rhombohedral Ti₃O (space group R32, #155), under 2 GPa
functional: r2SCAN
cell volume per atom: 13.5 Å³ per atom
measured: Ti3O (P-31c) at ambient pressure: volume 13.72 Å³/atom (diffraction)

orthorhombic SrCa₂Al₂Ge₂ (space group Immm, #71)
functional: r2SCAN
colour parameter L*: 71
a*: 0.00
b* coordinate in CIELAB colour space: -1
C* (CIELAB color): 1

monoclinic Ca₂V₂O₇ (space group C2/m, #12), nickel-on-vanadium substitution (Ni_V)
functional: r²SCAN with HSE06 band edges
ZPL position for hole capture by a center of charge -2: 2.60 eV
Franck–Condon shift for hole capture at charge -2: 0.71 eV
mean phonon energy of the q → q + 1 hole-capture transition with q = -2: 57 meV
classical energy barrier for hole capture by multiphonon emission at charge -2: 1.25 eV
Eem (radiative h⁺ capture, initial charge -2): 1.89 eV
PL band width W(300 K) for hole capture by the -2 state: 0.53 eV

tetragonal TaPt₅Zn₄ (space group P4/mmm, #123)
functional: r2SCAN
N_5d(EF) of Ta in states/(eV·Ta atom): 0.82
N_5d(EF) of Pt in states/(eV·Pt atom): 0.19
N_3d(EF) of Zn in states/(eV·Zn atom): 0.009